DFT results

When YbMg2Bi2 (P-3m1) is measured, the thermal conductivity is 2.8 W/(m K) (polycrystal, 95% dense, 295 K, less the electrons' part, laser flash). YbMg2Bi2 in P-3m1 was studied in Boltzmann equation in r2SCAN (remark: without scattering by electrons), where its κph anisotropy ratio (max/min, 300 K, r2SCAN-BTE) equals 1.34, its worst-direction phonon thermal conductivity kph at 300 K (Boltzmann transport, r2SCAN) equals 3.41 W/m-K and its avg. lattice thermal conductivity (LTC) at 300 K with the r2SCAN meta-GGA equals 3.8 W/m-K.